DFT results

BaGeS₃ in #14 by r2SCAN+rVV10 → hydrostatic pressure coefficient of the energy gap -45.9 meV/GPa, calculated ∂Eg/∂(ln V) 1.73 eV, calculated aV (lowest direct gap) 1.51 eV, bulk modulus of elasticity 37.6 GPa
AgSbTe₃Tl in #11 by r2SCAN+rVV10 → Tl 6s projected DOS at the Fermi level (states/eV per Tl atom) 0.096, Tl 6p projected DOS at the Fermi level (states/eV per Tl atom) 0.097, Ag 4d projected DOS at the Fermi level (states/eV per Ag atom) 0.11, Sb 5s projected DOS at the Fermi level (states/eV per Sb atom) 0.23, Sb 5p projected DOS at the Fermi level (states/eV per Sb atom) 0.048, Te 5s projected DOS at the Fermi level (states/eV per Te atom) 0.005
CrGeRbS₂Se₂ in #146, (0001) slab by r2SCAN → surface energy 0.07 J m-2
As₃S₂TeY₆ in #12, V_S×, 36 atoms per supercell by PBEsol (remark: doubtful: it relaxed to a cell whose proportions differ from the given one's by over 8%) → N(E) within ~0.4 eV of EF 0.344 states/eV per atom
Mg3WN4 in Pmn21, C on N's site, site 4b at 0.23 0.68 0.6 by r2SCAN with HSE06 band edges → charge-state transition level (0/−) referenced to the VBM 1.81 eV, charge-state transition level (0/−) under the CBM 3.01 eV
GeHfRh₂ in #139 by r2SCAN → volume per atom 15.3 Å^3/atom
A15 Nb₃Rh, (111) slab, half a layer of Rh termination above 3 Nb by r2SCAN → vertical relaxation of surface rhodium (negative towards the centre of the slab) -0.42 Å
orthorhombic BaTiO₃(100) deposited on 1:2 ordered perovskite Ba₃MgNb₂O₉(011̄1) by r2SCAN+rVV10 → interface separation energy 2.87 J m-2, shortest film–substrate distance 1.85 Å, potential step due to the interface dipole 2.98 eV
CoTi2Si2 in C2/m by PET-OMat-S (machine-learned potential) → bulk modulus B0 160 GPa
CuAu-type NiPt, 600 K by r2SCAN → median mean free path (MFP) of heat-conducting phonons 5.9 nm, median velocity of the phonons responsible for heat conduction 2.1 km s⁻¹, median relaxation time of heat-carrying phonons 2.7 ps
Ba₆NPSb₂ in #14 by HSE06 → calculated minimum direct band gap 1.36 eV, calculated Eg^SOC 1.35 eV, calculated smallest same-k valence-to-conduction gap with SOC 1.35 eV
C15 CaRh₂ by r2SCAN → λ 1.76, Σλ_ν/λ for the three lowest phonon branches (ν = 1–3) 58 %, SC transition temperature (Tc) 17 K, Tc^aniso 17 K, superconducting transition temperature from the McMillan formula 15 K, superconducting transition temperature from the Allen–Dynes formula 17 K; vs experimental value: electron–phonon coupling constant = 0.63 (polycrystal, by McMillan's formula, McMillan equation), superconducting temperature = 6.4 K (C15)
Ca₅O₆V in #12, 600 K by r2SCAN+U → frequency ω at which the normalized cumulative κL reaches 50% 93 cm^-1, frequency ω at which the normalized cumulative κL reaches 90% 239 cm^-1
P6422 TaSi2(10-10) on F-43m YNiSb(100) by r2SCAN+rVV10 (remark: this method failed a lab check: work of separation) → interface separation energy 2.72 J m-2
CoFeMn₂ in #38, 1/1 superlattice by PBEsol → volume per atom 10.1 Å^3/atom
C8H13NO2 in P21 by r2SCAN+rVV10 → energy separation between the two highest valence bands 0.01 eV
tetragonal Nb₃B₂(111) deposited on fcc Pb(100) by r2SCAN+rVV10 → interface separation energy 2.38 J m-2, shortest film–substrate distance 2.34 Å, ΔΦ (Nb₃B₂ relative to Pb) 0.25 eV
HgSe₃Zn₂ in #9 by r2SCAN+rVV10 shifted to the HSE06 gap → calculated excess of the optical onset over the energy gap 0.04 eV, direct absorption edge (α = 10 μm⁻¹) 2.76 eV, α_dir(589 nm) 5.8 per μm, ideal solar cell efficiency for a 0.5 μm thick absorber with direct absorption only 31.0 %
Sc3PtGa5 in P-62m by r2SCAN+SOC → N(E) within ~0.2 eV of EF 0.225 states/eV per atom
BaEr₄O₁₇Si₅ in #11 by r2SCAN shifted to the HSE06 gap → refractive index in the long-wavelength limit 1.71, high-frequency dielectric constant 2.92, index of refraction at 589 nm 1.73, optical birefringence (λ → ∞) 0.024, birefringence Δn at 589 nm 0.025, νd 67
LiO₆OsPb₂ in #14 by r2SCAN → formation enthalpy -1.37 eV/atom
N₅Nb₂Ta₂Ti in #156 by vdW-DF3-opt2 (remark: doubtful: it includes the strain energy of another functional's geometry) → formation enthalpy -1.44 eV/atom
AlB2 in P6/mmm, at 600 K by r2SCAN (remark: metallic, and in good metals electrons carry most of the heat; by r2SCAN, their part is 180 W/(m K) at 300 K; the lattice part leaves out scattering by electrons, so may be too high) → phononic part of the thermal conductivity for heat flow along the crystallographic a axis 23 W m⁻¹ K⁻¹, lattice thermal conductivity κl in the b direction 23 W m⁻¹ K⁻¹, lattice thermal conductivity along [001] 10 W m⁻¹ K⁻¹
layered perovskite Ca₂Nb₂O₇ in #4, 600 K by r2SCAN → third-order force as a percentage of the second-order force for classical thermal displacements 21, percentage contribution of four-phonon processes to the scattering of heat-carrying phonons 12, percentage contribution of tunneling to thermal conductivity 59
Ni₂O₆PaRb₃ in #12 by HSE06 → calculated minimum direct band gap 4.80 eV, calculated Eg^SOC 4.46 eV
C₃GePbSi₂Sn in #8 by r2SCAN+SOC → volume per atom 15.8 Å^3/atom
Al₄As₄In₃Sb₃ in #160 by SevenNet-0 (machine-learned potential) → formation enthalpy -0.25 eV/atom
AsClO₄Sr₂ in #57 by r2SCAN → formation enthalpy -2.62 eV/atom
Al₂Fe₃Mn in #65 by PBEsol → spin-resolved plasma frequency (majority channel) 2.9 eV, density of states at the Fermi energy in the majority spin channel 0.32 per eV per atom, majority-spin electron–phonon coupling constant λ 0.25, electron–phonon transport coupling constant λtr for majority-spin carriers 0.27, ħω_p (minority spin) 2.3 eV, minority-spin density of states at the Fermi level 0.56 per eV per atom
Sr3MoO6 in C2/m by r2SCAN → Eg (r2SCAN, no SOC) 2.58 eV
La2B4O9 in P-1, holes by HSE06 with spin–orbit coupling (remark: The holes are so heavy that they may hop rather than move in bands, which the calculation assumes) → highest power factor normalised by the relaxation time at 300 K 6.7 ×10¹⁰ W/(m K² s), highest power factor normalised by the relaxation time at 600 K 7.1 ×10¹⁰ W/(m K² s), highest power factor normalised by the relaxation time at 900 K 8.3 ×10¹⁰ W/(m K² s)
InPtTi₂ in #123 by r2SCAN → n(In 5p) per atom summed over filled states 2.6, mean energy of the filled indium 5p states measured from the Fermi level -3.18 eV